Simulation summary

| Formula | Space group | System | Theory | Remark | Result | experimental value |
|---|---|---|---|---|---|---|
| C6H11NO2 | P-1 | - | r2SCAN+rVV10 | - | electron density of states mass 4.8 m_e; effective density of conduction states at 300 K 2.7e+20 per cm³; distance to the next conduction band 0.13 eV; hole mass 7.9 m_e; hole density of states mass 11 m_e; effective density of valence states at 300 K 9.4e+20 per cm³ | - |
| AlRuO4 | P21/c | temperature: 600 K | r²SCAN | - | cubic forces at classical thermal displacements percent of harmonic 18; four phonon percent of heat carrying phonons scattering 6; tunnelling percent of conductivity 5 | - |
| VTiSi | P4/nmm | on the lattice of ZrTiSi | r²SCAN | - | resistivity times mean free path, ρλ (along c) 22.76 10⁻¹⁶ Ω m² | - |
| grossite (calcium dialuminate) | - | - | PET-OMATPES (a learned potential that was trained on r2SCAN), at its own relaxed structure and not DFT's | - | volume 12.4 Å³/atom | volume = 12.32 Å³/atom (diffraction) |
| LiSc2TaO6 | R3 | - | r2SCAN shifted to the HSE06 gap | - | refractive index at long wavelengths 1.98; electronic permittivity 3.93; refractive index at 589 nm 2.02; birefringence at long wavelengths 0.053; birefringence at 589 nm 0.057; Abbe number 39 | - |
| AgN2Br | Amm2 | - | r2SCAN+rVV10 shifted to the HSE06 gap | - | refractive index at long wavelengths 1.76; electronic permittivity 3.11; refractive index at 589 nm 1.82; birefringence at long wavelengths 0.299; birefringence at 589 nm 0.348; Abbe number 17 | - |
| Ca3AuZn3 | C2/m | - | r²SCAN | - | interband ε2 (0.5 eV) 89; interband ε2 (0.75 eV) 52; interband ε2 (1 eV) 30; interband ε2 (1.25 eV) 21; interband ε2 (1.5 eV) 18; interband ε2 (2 eV) 9.0 | - |
| BaAg2SiSe2Te2 | C2 | Cl_Se defect, 1 of 8 replaced | optB86b-vdW | doubtful: it includes the strain energy of another functional's geometry | substitution energy 0.15 eV | - |
| Ag2BeSiS4 | I-4 | electrons | HSE06+SOC | - | Seebeck coefficient at 300 K (doping 1e+18 per cm³) -323 μV/K; Seebeck coefficient at 300 K (doping 1e+19 per cm³) -146 μV/K; Seebeck coefficient at 300 K (doping 1e+20 per cm³) -62 μV/K | - |
| BaMg3O4 | P4/nmm | - | r²SCAN | - | density 4.47 g/cm³; cohesive energy 5.11 eV/atom | - |
| CaMgGe | P-62m | hole-type charge carriers | HSE06+SOC | - | Seebeck coefficient at 600 K (doping 1e+18 per cm³) 94 μV/K; Seebeck coefficient at 600 K (doping 1e+19 per cm³) 280 μV/K; Seebeck coefficient at 600 K (doping 1e+20 per cm³) 142 μV/K; Seebeck coefficient at 600 K (doping 1e+21 per cm³) 65 μV/K | - |
| WMnPt6 | P4/mmm | - | r²SCAN | - | plasma frequency 2.63 eV; rms Fermi velocity 2.67 ×10⁵ m/s; resistivity times mean free path 21.9 ×10⁻¹⁶ Ω m²; lowest plasma frequency 2.13 eV; highest plasma frequency 2.84 eV; resistivity times mean free path along best axis 18.5 ×10⁻¹⁶ Ω m² | - |
| Ti2FeRh | P4/mmm | - | r²SCAN | - | states at the Fermi level 0.65 per eV per atom | - |
| Cs3Sc2USe6 | C2/m | - | HSE | - | calculated band gap 0.97 eV | - |
| Mg2HgSe3 | Cc | - | HSE | - | calculated least direct gap 2.20 eV; calculated band gap with spin-orbit coupling 2.08 eV; calculated least direct gap with spin-orbit coupling 2.08 eV | - |
| CoU2O6 | P321 | - | r2SCAN+U | - | mean Bader charge (Co) 1.43 e; mean Bader charge (U) 2.89 e; mean Bader charge (O) -1.20 e | - |
| Cd2Sn2Sb3As | C2 | (100) surface, ending in half a plane of Sb over CdSn | r2SCAN+rVV10 | - | surface energy 0.59 J/m2 | - |
| BaLuCuCoO5 | P4mm | - | MACE-MPA-0 (machine-learned potential) | - | shear modulus (Hill average) 49.60 GPa; Young's modulus (Hill average) 128.3 GPa; elastic constant C11 220.5 GPa; elastic constant C12 129.8 GPa; elastic constant C13 61.77 GPa; elastic constant C33 101.2 GPa | - |
| Ca2ZnSb2 | Cmc21 | - | r2SCAN+rVV10 | - | energy above hull 0.0 meV/atom; cohesive energy 3.30 eV/atom; density 4.66 g/cm³; formation energy with spin-orbit coupling -0.956 eV/atom | - |
| calcium bismuthide | P-3m1 | - | r2SCAN+rVV10 | - | elastic constant (C11) 58.8 GPa; elastic constant (C12) 27.4 GPa; elastic constant (C13) 27.9 GPa; elastic constant (C33) 25.1 GPa; elastic constant (C44) 24.8 GPa; elastic constant (C14) -3.9 GPa | - |
| PtPdSi4 | P4/mmm | at 5 GPa | GGA-PBEsol | - | lowest optical phonon at the zone centre (negative if imaginary) 86.35 cm⁻¹ | - |
| Ta3Pd2Pt2 | Cmmm | - | r²SCAN | - | states at Fermi level with spin-orbit coupling 0.53 per eV per atom | - |
| RuAs | Pnma | - | r²SCAN | - | log moment slope with log volume 1.63; hydrostatic bulk modulus 186 GPa | - |
| Mn4RhIr | P4/mmm | - | r²SCAN | - | largest atomic moment 3.77 μB; magnetisation 0.01 T; size of the spin polarisation at Fermi level 7 %; lead of parallel spins over the best other order -302 meV per magnetic atom | - |
| Ti3Pd2Al3 | Immm | - | r²SCAN | - | states at the Fermi level per eV per atom of its element (Ti 3d) 0.90; states at the Fermi level per eV per atom of its element (Pd 4d) 0.30; states at the Fermi level per eV per atom of its element (Al 3p) 0.19 | - |
| NaLiCo2O4 | R-3m | periodic 1/1 multilayer | HSE06+BSE | doubtful: differences from other cells or methods may come from unequal k-meshes, smearings or other settings | energy of the lowest bright exciton 3.722 eV | - |
| K3La2BiTe6 | C2/m | - | r2SCAN+rVV10 | - | electrons per atom (filled shells, K 3p) 6.0; band centre from the valence band top (filled shells, K 3p) -13.32 eV; electrons per atom (filled shells, La 5d) 1.8; electrons per atom (filled shells, La 4f) 0.2; band centre from the valence band top (filled shells, La 4f) -0.53 eV; electrons per atom (filled shells, Bi 6s) 2.0 | - |
| Co7Ir3 | Amm2 | - | r²SCAN | - | elastic constant (C44) 156 GPa; elastic constant (C55) 162 GPa; elastic constant (C66) 162 GPa | - |
| CuPtAsSe2 | Cmc21 | - | HSE | - | calculated band gap with spin-orbit coupling 0.00 eV | - |
| NiRhAs | P4/nmm | - | r²SCAN | metallic, and in good metals electrons carry most of the heat | electronic thermal conductivity by Wiedemann Franz at 300 K 54 W/(m K); bulk over shear modulus 2.91; longitudinal sound speed 5.50 km/s; transverse sound speed 2.67 km/s; mean sound speed 3.00 km/s; Debye temperature 379 K; minimum lattice thermal conductivity 1.1 W/(m K) | - |
| zinc-blende beryllium selenide | F-43m | hole-type charge carriers | HSE06+SOC | - | highest power factor over relaxation time (with a coefficient of at least 100 microvolt per K, 600 K) 24 ×10¹⁰ W/(m K² s) | - |
| Re2N | P63/mmc | - | r²SCAN | with spin-orbit coupling | energy above competing phases 55 meV/atom | - |